fcc Ir [Fm-3m], -3% biaxial strain in the (001) plane by r2SCAN -> volume 14 Å³/atom; vs experiment: unstrained Ir (Fm-3m): volume = 14.15 Å³/atom (diffraction)
delafossite CuAlO2 [R-3m, no. 166] by PBEsol -> static permittivity 9; vs experiment: static permittivity = 5.5 (single crystal, along c, polarized infrared reflectance)
tetragonal Ra2YInO5 [P4/nmm, no. 129] by r2SCAN -> energy of formation -2.7 eV/atom
rhombohedral AsPSe3 [R3, no. 146], gap: HSE06, wavelength: 589, thickness: 50 by r2SCAN with independent particles and HSE06's gap, where absorption reaches 1 per μm (remark: by direct transitions alone, 0.10 eV above the indirect gap) -> photon energy at which absorption reaches 1 per μm 1.51 eV
fluorite PaO2 by r2SCAN -> density 10.87 g/cm³, energy above competing phases -100 meV/atom, cohesive energy 7.85 eV/atom, states at Fermi level 0.65 per eV per atom; vs experiment: density = 10.472 g/cm³ (fcc)
carobbiite (KF) by LDA -> volume 17 Å³/atom; vs experiment: volume = 19.11 Å³/atom (diffraction)
trigonal ordered MoS1.25Se0.75 [P3m1, no. 156] by r2SCAN+D3(BJ) (remark: doubtful) -> mean electronic relative permittivity 12.41, long-wavelength refractive index (mean over directions) 3.523
lime (CaO) by PBEsol (remark: without LO-TO splitting) -> top optical phonon 276 cm-1; vs experiment: highest zone-centre phonon = 311 cm⁻¹
Cu3AsS4 [Pmn21] by r2SCAN -> density 4.52 g/cm³, cohesive energy 3.58 eV/atom; vs experiment: density = 4.45 g/cm³ (enargite, specific gravity)
orthorhombic LaI3 [Cmcm, no. 63] by HSE06 -> theoretical least direct gap 2.89 eV
orthorhombic RaS [Cmcm, no. 63] by HSE06 with spin-orbit coupling where it matters -> mean electron mass 0.48 m_e
Tc2FeBe3 [P63/mmc] by r2SCAN -> density 7.50 g/cm³, cohesive energy 5.03 eV/atom, states at Fermi level 0.45 per eV per atom
tetragonal Sr2ZnP2 [I4/mmm, no. 139] by PET-MAD-S 1.6 (machine-learned potential) -> bulk modulus 39 GPa
trigonal GaBP2 [P3m1, no. 156] by PBEsol -> elastic constant C33 310.2 GPa, elastic constant C44 66.51 GPa, Poisson's ratio (Hill average) 0.206, Vickers hardness (empirical estimate) 12.31 GPa, longitudinal speed of sound in a polycrystal 7.611 km/s, transverse speed of sound in a polycrystal 4.632 km/s
tetragonal BaMnTe2 [P4/nmm, no. 129] by r2SCAN+rVV10 -> volume 34 Å³/atom
orthorhombic FeRuO4 [Cmmm, no. 65] by r2SCAN+U -> largest atomic moment 3.87 μB, magnetisation 0.40 T, size of the spin polarisation at Fermi level 9 %
tetragonal RbK2OI [P4/mmm, no. 123] by r2SCAN -> density 3.24 g/cm³, energy above competing phases 10 meV/atom, cohesive energy 2.70 eV/atom
rhombohedral KTaV2O8 [R-3, no. 148], nonmagnetic calculation by r2SCAN -> shear modulus 22 GPa, Young's modulus 46 GPa
rock salt MgSe by r2SCANh -> volume 20 Å³/atom
cubic TmHfNi4 [F-43m, no. 216] by r2SCAN -> volume 14 Å³/atom
tetragonal RuO2 [P42/mnm, no. 136] by r2SCAN -> density 7.03 g/cm³, energy above competing phases -208 meV/atom, cohesive energy 5.19 eV/atom, states at Fermi level 0.38 per eV per atom; vs experiment: density = 6.97 g/cm³ (tetragonal, relative density), cohesive energy = 5.02 eV per atom (heats of formation)
tetragonal PuCl4 [I41/amd, no. 141] by r2SCAN+rVV10 -> volume 26 Å³/atom
hexagonal VNb2CN2 [P-6m2, no. 187] by SevenNet-l3i5 (machine-learned potential) (remark: without LO-TO splitting) -> top optical phonon 588 cm-1
YBr3 [R-3] by HSE06 -> theoretical least direct gap 5.30 eV
tetragonal ReAlGe [I4mm, no. 107] by r2SCAN -> bulk modulus 207 GPa
LaYSn6 [Fm-3m] by PET-OMAD-S (machine-learned potential) -> energy of formation -0.5 eV/atom
cubic ErGa3 [Pm-3m, no. 221] by PBE -> density 8.14 g/cm³, energy above competing phases -38 meV/atom, states at Fermi level 0.44 per eV per atom
RhIrGa2 [Fm-3m] by PBEsol -> phonon-limited resistivity at 300 K along the best direction 14.03 μΩ cm, ratio of the highest to the lowest resistivity by direction 1.00, phonon-limited resistivity at 77 K by Ziman's formula 2.66 μΩ cm, rise of the phonon-limited resistivity with temperature at 300 K 0.35 % per K, Drude lifetime of the electrons at 300 K 12.7 fs, plasma energy in PBEsol 5.23 eV
Si: silicon with 1 C, 1 O, 1 Si and 1 H added, structure 3da2f3 by PBEsol -> energy from the start -0.53 eV
trigonal Al3NP2 [P3m1, no. 156] by PET-OMat-S (machine-learned potential) (remark: without LO-TO splitting) -> top optical phonon 658 cm-1
SrLaCoFeO6 [P21/m] by r2SCAN+U -> net moment 0.6 μB/atom
BiSbI6 [R3], sheet, 1 layer by PET-OMat-S+D3(BJ) (machine-learned potential) -> cleavage energy 0.2 J/m2